Formula	Symmetry	System	observed	Functional	Result
RbZn4P3	P4/mmm, #123	-	volume 20.74 Å³/atom (200 K, diffraction)	LAK	average volume per atom 21 Å³/atom
NiAcO3	Pm-3m	-	-	r2SCAN+U	crystal density 9.30 g/cc; ΔE vs. competing phases -76 meV atom⁻¹; density of states at the Fermi level 0.12 per eV per atom
SnGeI4	P2/c, #13	-	-	rev-vdW-DF2	crystal density 4.98 g/cc; ΔE vs. competing phases 38 meV atom⁻¹
AgSe	F-43m, #216	-	-	PET-MAD-S 1.6 (machine-learned potential)	formation energy 0.1 eV atom⁻¹
LiCaNiH6	F-43m, #216	spin-unpolarized	-	DFT-r2SCAN	average volume per atom 9 Å³/atom
Ni2GaAl2Si	I-42d, #122	-	-	r2SCAN, for the best-conducting or the mean polarisation	lowest plasmon resonance energy (max-conductivity or avg. polarization) 18.08 eV
Li2CuTaO4	P2/c, #13	-	-	DFT-HSE06	computed band gap 3.4 eV
TiSi2	I4/mmm, #139	-	-	LAK	density of states within about 0.2 eV of the Fermi energy 0.635 states/eV per atom; average Fermi velocity 5.260 10⁵ m/s; relative total energy (Fddd phase taken as zero) 206.0 meV atom⁻¹
FeInCl3	C2/c	-	-	r2SCAN+U+rVV10	crystal density 3.89 g/cc
NaCl-type KI	-	-	volume 43.78 Å³/atom (diffraction)	DFT-PBE	average volume per atom 46 Å³/atom
B1 YS	-	external pressure of 0.5 GPa	YS (Fm-3m): transverse speed of sound 3.18 km/s (from the elastic constants, on a single crystal); YS (Fm-3m) at ambient pressure: C44 30 GPa, longitudinal speed of sound 5.794 km/s (single crystal, isotropic average of ultrasonic single-crystal elastic constants), Debye temperature 358 K (single crystal, calorimetric, low-temperature specific heat); YS (NaCl type, Fm-3m) at ambient pressure: Poisson's ratio 0.284 (polycrystal)	DFT-PBEsol	C44 25.09 GPa; Poisson's ratio from the Hill-averaged bulk and shear moduli 0.296; polycrystalline longitudinal elastic wave velocity vl 5.910 km s⁻¹; transverse acoustic velocity vT in polycrystalline form 3.184 km s⁻¹; ΘD (elastic) 388.4 K
Ni3InN	Pm-3m	-	a = 3.845 Å (powder diffraction)	DFT-PBEsol	crystal density 9.091 g/cc; nearest-neighbor distance averaged over all atoms 2.068 Å; cell length a 3.819 Å; ⟨d⟩ from the Ni site to its 2 NNs 1.909 Å